First-principles data

| Formula | Space group | Case | experiment | Method | Remark | Result |
|---|---|---|---|---|---|---|
| trigonal Cr4Mn3Zn2SbS8 | P31m | - | - | DFT-r2SCAN | - | total magnetic moment per atom 0.0 Bohr magnetons per atom |
| cubic Ag3AsO4 | P-43n | -1% (001) biaxial strain | unstrained Ag3AsO4 (P-43n): band gap = 1.55 eV (powder, diffuse reflectance) | DFT-HSE06 | doubtful | calculated band gap 1.2 eV |